crystal & symmetry & case & method & result & expt. \\
\hline
TaHfO$_{3}$N & P2$_{1}$, no. 4 & - & r²SCAN & energy above the convex hull 52 meV per atom; cohesive energy (E$_{coh}$) 7.54 eV/atom; crystal density 10.46 g/cm3; ΔH$_{f}$ (incl. SOC) -2.933 eV/atom & - \\
Ca5SnS6 & C2/m & - & r2SCAN shifted to the HSE06 gap & n(0) 2.34; high-frequency dielectric constant 5.49; refractive index n (λ = 589 nm) 2.47; long-wavelength refractive-index anisotropy 0.003; birefringence at a wavelength of 589 nm 0.004; Abbe coefficient 13 & - \\
SrTiO3 & R-3 & +1.5% biaxial strain in the (10-10) plane & PET-OMAD-S+D3(BJ) (machine-learned potential) & mean atomic volume 12.9 Å^3/atom & unstrained SrTiO3 (Pm-3m): volume = 11.91 Å³/atom (diffraction) \\
Cu$_{2}$PbCs$_{2}$Br$_{6}$ & C2/m, no. 12 & - & r2SCAN+rVV10 & first-neighbor distance r(Cu–Br) 2.35 angstrom; first-neighbor distance r(Pb–Br) 2.98 angstrom; first-neighbor distance r(Cs–Br) 3.65 angstrom & - \\